Computed values

Compound  Symmetry  System  Theory  Remark  Result  measured
CaBi2O4  C2/m, No. 12  -  r²SCAN+rVV10  -  11 component of the elastic stiffness tensor in Voigt notation 92.1 GPa; 12 component of the elastic stiffness tensor in Voigt notation 26.0 GPa; 13 component of the elastic stiffness tensor in Voigt notation 24.6 GPa; 22 component of the elastic stiffness tensor in Voigt notation 148 GPa; 23 component of the elastic stiffness tensor in Voigt notation 54.3 GPa; 33 component of the elastic stiffness tensor in Voigt notation 93.9 GPa  -
Zr6Co5Cu  Immm  -  r²SCAN + SOC  -  anisotropy constant K 0.015 MJ/m³; E_MAE 0.0037 meV per magnetic atom; spin magnetization 0.25 T  -
C9H5N  P-1, No. 2  (001) biaxial strain, ε = +1.5%  rVV10  -  mean atomic volume 11.1 Å³/atom  unstrained C9H5N (P-1): volume = 11.57 Å³/atom (173 K, diffraction)
La3LuSc2O9  P3m1  -2% biaxial strain in the (0001) plane  hybrid DFT (HSE06)  -  me* 1.55 m_0  -
K4Sm3BiS8  R-3m, No. 166  -  r²SCAN+rVV10 shifted to the HSE06 gap  -  refractive index at 589 nm (E ⊥ c) 2.47; c-axis refractive index at 589 nm 2.28  -
rutile titanium dioxide  -  O-site F, optimal growth conditions for forming the defect  r²SCAN with HSE06 band edges  further charges may be stable  formation energy with the Fermi level at midgap -1.23 eV  -
MnGa2I2Br6  C2/m, No. 12  -  r²SCAN+U+rVV10  -  electron mass parallel to the a-axis 0.50 m_0; electron effective mass along [010] 0.71 m_0; me* along c 0.97 m_0  -
CTAS (CTAS)  -  -  r²SCAN shifted to the HSE06 gap  -  n(0) 1.73; ε∞ 3.00; index of refraction n for 589 nm light 1.75; Δn(λ → ∞) 0.024; birefringence (λ = 589 nm) 0.026; reciprocal dispersive power 55  -